Simulation summary

Ag1 Cs2 F5 (P4/mmm, no. 123)
functional: DFT (r2SCAN)
formation energy: -2.18 eV/atom

Ti2In (I4/mmm)
functional: DFT (r2SCAN)
average volume per atom: 18.6 Å³/atom

LiRhO2 (R-3m)
functional: DFT (PBE)
conduction-band effective mass: 0.68 m0

B1 Ga1 P1 Sb1 (P3m1, no. 156)
functional: PBEsol on HSE06 bands + SOC
mobility of holes parallel to the basal plane at T = 300 K: 2385 cm² V⁻¹ s⁻¹
c-axis hole mobility at 300 K: 726.6 cm² V⁻¹ s⁻¹
⟨μ$_h$⟩ in the strained plane (300 K): 2385 cm² V⁻¹ s⁻¹
out-of-plane hole mobility at 300 K (normal to the strain plane): 726.6 cm² V⁻¹ s⁻¹

F6 I1 In2 Ta1 (P$\bar{3}$, no. 147)
functional: r2SCAN+rVV10
mass density: 4.83 g/cm^3
energy of cohesion: 4.62 eV/atom

ordered W$_{0.75}$Mo$_{0.25}$S$_2$ (P$\bar{6}$m2, no. 187), S$_{W}^{0}$ (site 2 of 2), cell size N$_{atoms}$ = 48
functional: DFT-LDA
calculated highest occupied to lowest unoccupied eigenvalue gap: 0.093 eV

ScGaN2 (R-3m), -0.5% biaxial strain in the (0001) plane
functional: RPBE
E(ε) − E(0): 0.866 meV/atom
direction-averaged in-plane stress σ$_{ip}$ (positive for tension): -2.340 GPa

Al1 B2 (P6/mmm, no. 191)
functional: DFT (PBE)
compression modulus: 184 GPa
observed: bulk modulus 170 GPa

C1 Cl3 Y2 (C2/m, no. 12)
functional: r2SCAN+D4
average volume per atom: 24.1 Å³/atom

Ra2MgCl6 (Fm-3m)
functional: hybrid DFT (HSE06)
net spin moment: 0.00 μ_B/atom

Al2 Co3 Mg2 (I4/mmm, no. 139)
functional: DFT (r2SCAN)
average volume per atom: 13.4 Å³/atom

Li1 Sr1 (Pm$\bar{3}$m, no. 221)
functional: DFT (PBEsol)
room-temperature resistivity: 14.8 micro-ohm cm

Ni1 S1 (P6$_3$/mmc, no. 194), in the NiSe lattice
functional: DFT (PBE)
calculated E$_g$: 0.00 eV
observed: unstrained Ni1 S1 (hexagonal NiAs-type, low-temperature phase, P63/mmc): band gap 0.15 eV (single crystal, optical reflectivity)

Ag3AsO4 (P-43n)
functional: hybrid DFT (HSE06)
calculated E$_g$^dir: 1.39 eV
observed: optical gap 1.55 eV (from a Tauc plot for direct transitions, at an unstated temperature, by diffuse reflectance, on a powder)

Al6 Ta1 Ti1 (Cmmm, no. 65)
functional: PET-OMAD-S (machine-learned potential)
formation energy: -0.37 eV/atom

chalcopyrite CuGaS2 (I-42d)
functional: hybrid DFT (HSE06)
net spin moment: 0.00 μ_B/atom